First-principles data

When La2HfRh4Si3 (P-4m2) is calculated with PET-MAD-S 1.6 (machine-learned potential), the lowest Γ-point phonon frequency excluding acoustic modes (imaginary reported as negative) is 57.39 1/cm.
We ran r2SCAN on Cu1 Na2 S2 Se2 Si1 (Fmm2, No. 42) and found that its lowest Γ-point phonon frequency excluding acoustic modes (imaginary reported as negative) is 77.48 1/cm.
We ran HSE06+D3 on O2 Se1 (Pmc2₁, No. 26) (ε_[010] = +3%, uniaxial) and found that its lowest Γ-point phonon frequency excluding acoustic modes (imaginary reported as negative) is 34.65 1/cm.
We ran PBEsol on Ag1 Ni1 Y1 Zn1 (R3m, No. 160) and found that its lowest Γ-point phonon frequency excluding acoustic modes (imaginary reported as negative) is 95.16 1/cm.
We ran r2SCAN on O3 Sc2 (R3̄, No. 148) and found that its lowest Γ-point phonon frequency excluding acoustic modes (imaginary reported as negative) is 195.0 1/cm, its direction-averaged lattice contribution to the thermal conductivity at 300 K is 11.71 W/(m·K), its κ_ph(300 K) perpendicular to the c axis is 13.34 W/(m·K), its c-axis κ_lat at 300 K is 8.460 W/(m·K) and its Tr(κ_L)/3 at 300 K with zero isotopic mass variance is 11.71 W/(m·K). When O3 Sc2 (Ia-3) is measured, the thermal conductivity is 18 W/(m K) (single crystal, undoped), the thermal conductivity is 18 W/(m K) (295 K) and the thermal conductivity is 17 W/(m K) (polycrystal, 300 K).
When As1 Bi2 In5 P2 (R3m, No. 160) is calculated with r2SCAN, the lowest Γ-point phonon frequency excluding acoustic modes (imaginary reported as negative) is 19.45 1/cm.
When In1 Rh2 Ti1 (Fm3̄m, No. 225) is calculated with PBEsol, the lowest Γ-point phonon frequency excluding acoustic modes (imaginary reported as negative) is 141.7 1/cm.
When N1 Os2 (P6₃/mmc, No. 194) is calculated with PBEsol, the lowest Γ-point phonon frequency excluding acoustic modes (imaginary reported as negative) is 28.12 1/cm.
We ran LDA on C1 O1 S1 (R3m, No. 160) (at a pressure of 2 GPa) and found that its lowest Γ-point phonon frequency excluding acoustic modes (imaginary reported as negative) is 152.1 1/cm.
When Be3 Mg1 Se1 Te3 (R3m, No. 160) (ε_[0001] = -1.6%, uniaxial) is calculated with PBEsol, the lowest Γ-point phonon frequency excluding acoustic modes (imaginary reported as negative) is 33.37 1/cm.
We ran HSE06 on antifluorite Li₂Te (-1% equibiaxial strain in (001)) and found that its lowest Γ-point phonon frequency excluding acoustic modes (imaginary reported as negative) is 258.1 1/cm.
When orthorhombic WP₂ (+2% biaxial strain in (100), no Poisson relaxation) is calculated with PBEsol, the lowest Γ-point phonon frequency excluding acoustic modes (imaginary reported as negative) is 153.8 1/cm.